First-principles data

When CuAlO2 (P63/mmc) is measured, the volume is 9.99 Å³/atom (diffraction).
Q: What does AM05 give for 2H-CuAlO2 in P63/mmc?
A: The atomic volume is 10.0 Å3/atom.

Q: What does linear response in PBEsol give for Mg$_2$ScY in No. 225?
A: The EPC constant λ is 0.34.